Calculated properties

Q: What does r2SCAN with HSE06 band edges give for an O atom occupying an As lattice site in Zn2Ge2As3P in C2 (2a site, fractional coordinates 0, 0.74, 0, growth limit where the defect forms most readily) (remark: further charges may be stable)?
A: The E_f(q = +1, E_F = E_VBM) is 1.65 eV, the E_f(q = 0, E_F = E_VBM) is 2.28 eV and the E_f(q = -1, E_F = E_VBM) is 2.78 eV.

Q: What does r2SCAN give for Dy6ReO12 in P21/c?
A: The density ρ is 8.72 g/cm^3 and the decomposition energy ΔE_d (compound minus competing phases) is 30 meV/atom.

Task: estimate the r2SCAN with HSE06 band edges result for Mg on Cu's site in LaBiCu2O2Se2 in P4mm.
Answer: transition level ε(+1/0) measured from the VBM 1.01 eV and transition level ε(+1/0) measured down from the CBM 0.00 eV

Task: estimate the r2SCAN result for LaPd2SnAs in P4/nmm.
Answer: V_zz at the As nucleus -9.53 ×10²¹ V/m², (V_xx − V_yy)/V_zz at the As site 0.00, absolute value of the nuclear quadrupole coupling constant of arsenic 71.7 MHz and frequency of the uppermost As NQR line 35.8 MHz

Task: estimate the r2SCAN with HSE06 band edges result for the Si vacancy in y-yttrium pyrosilicate (2e position (0.15, 0.25, 0.57), grown under conditions most conducive to this defect).
Answer: defect formation enthalpy with the Fermi energy at midgap 4.45 eV

Task: estimate the r2SCAN+rVV10 result for Ag2MgSnTe4 in I-42m.
Answer: vibrational Helmholtz energy A_vib at 50 K 19 meV/atom, vibrational Helmholtz energy A_vib at 100 K 11 meV/atom, vibrational Helmholtz energy A_vib at 200 K -20 meV/atom, vibrational Helmholtz energy A_vib at 298 K -63 meV/atom, vibrational Helmholtz energy A_vib at 600 K -236 meV/atom and vibrational Helmholtz energy A_vib at 1000 K -527 meV/atom

Task: estimate the r2SCAN result for Mn3S4 in P-1.
Answer: bulk modulus 57 GPa

Task: estimate the r2SCAN result for β-HgS in F-43m (remark: without LO-TO splitting).
Answer: highest Γ-point phonon frequency 158 cm⁻¹
In the lab, HgS (F-43m) shows a highest zone-centre phonon of 177 cm⁻¹ (film, optical spectra).